tetragonal RuSn2 in #123 by DFT (PBEsol) => density of electronic states g(E) within roughly 0.2 eV on either side of the Fermi level 0.507 states/eV per atom, ⟨v_F⟩ 2.946 10⁵ m/s, modulus of rigidity (Hill average) 50.42 GPa, isotropic Young's modulus in the Voigt–Reuss–Hill (VRH) scheme 131.5 GPa, elastic constant C11 200.6 GPa, elastic constant C12 66.70 GPa
orthorhombic TiMoAs2 in #26, uniaxially strained by +2% along [001], zero transverse strain by DFT (PBEsol) => density of electronic states g(E) within roughly 0.2 eV on either side of the Fermi level 0.464 states/eV per atom, E_strain 4.574 meV atom⁻¹, uniaxial stress (tension positive) 4.595 GPa
monoclinic Co6Ru in #12 by DFT (r2SCAN) => density of electronic states g(E) within roughly 0.2 eV on either side of the Fermi level 0.725 states/eV per atom, spin polarization ratio near the Fermi energy -40.34 %, highest spin moment of any atom 1.923 Bohr magnetons
tetragonal TiNbCN in #99 by DFT (PBEsol) => density of electronic states g(E) within roughly 0.2 eV on either side of the Fermi level 0.388 states/eV per atom, modulus of rigidity (Hill average) 195.3 GPa, isotropic Young's modulus in the Voigt–Reuss–Hill (VRH) scheme 482.8 GPa, elastic constant C11 542.4 GPa, elastic constant C12 244.3 GPa, elastic constant C13 121.9 GPa; vs observed: TiNbCN (alloy, Fm-3m): Young's modulus = 460 GPa (sound velocity)
tetragonal ScZr4Cu in #123 by r2SCAN+SOC => density of electronic states g(E) within roughly 0.2 eV on either side of the Fermi level 1.153 states/eV per atom
hexagonal AuYO2 in #194 by DFT (PBEsol) => density of electronic states g(E) within roughly 0.2 eV on either side of the Fermi level 0.131 states/eV per atom
rhombohedral Pd2CuSn4 (10-11) surface in #166, t_film = 11.0 Å by SOGGA (remark: doubtful) => density of electronic states g(E) within roughly 0.2 eV on either side of the Fermi level 0.349 states/eV per atom
cubic IrRhZnGa in #216, +3% isotropic strain within the (110) plane by r2SCAN+SOC => density of electronic states g(E) within roughly 0.2 eV on either side of the Fermi level 0.261 states/eV per atom, ⟨v_F⟩ 8.455 10⁵ m/s, E_strain 26.03 meV atom⁻¹, mean in-plane stress (negative in compression) 9.548 GPa
tetragonal Nb5In in #123, +2.4% isotropic strain within the (001) plane by TM => density of electronic states g(E) within roughly 0.2 eV on either side of the Fermi level 0.758 states/eV per atom, E_strain 15.70 meV atom⁻¹, mean in-plane stress (negative in compression) 6.154 GPa
orthorhombic NbRuIrCo in #47 by hybrid DFT (HSE06) => density of electronic states g(E) within roughly 0.2 eV on either side of the Fermi level 0.467 states/eV per atom, ⟨v_F⟩ 5.956 10⁵ m/s, modulus of rigidity (Hill average) 178.4 GPa, isotropic Young's modulus in the Voigt–Reuss–Hill (VRH) scheme 448.1 GPa, Poisson's ratio ν_H in the Hill approximation 0.256, longitudinal wave velocity of the polycrystalline aggregate 6.310 km s⁻¹
tetragonal TaNbCo5Ni in #123 by HSE12s => density of electronic states g(E) within roughly 0.2 eV on either side of the Fermi level 0.359 states/eV per atom
Pd8Au2Te in C2/m, (110) surface, 3.9 Å film by DFT (r2SCAN) => density of electronic states g(E) within roughly 0.2 eV on either side of the Fermi level 1.014 states/eV per atom
orthorhombic In2BSbAs2 in #44, under uniaxial strain of +1% in the [100] direction by mBEEF => density of electronic states g(E) within roughly 0.2 eV on either side of the Fermi level 0.089 states/eV per atom
orthorhombic Hf2Ta2C3N in #47 by MS-PBEl => density of electronic states g(E) within roughly 0.2 eV on either side of the Fermi level 0.216 states/eV per atom
A15 V3Sb by r2SCAN+SOC (remark: doubtful: the average over energy may be far from the value at the Fermi level itself, and can even change the other way) => density of electronic states g(E) within roughly 0.2 eV on either side of the Fermi level 0.495 states/eV per atom
Y3PtAu2In3 in P-62m by DFT (LDA) => density of electronic states g(E) within roughly 0.2 eV on either side of the Fermi level 0.494 states/eV per atom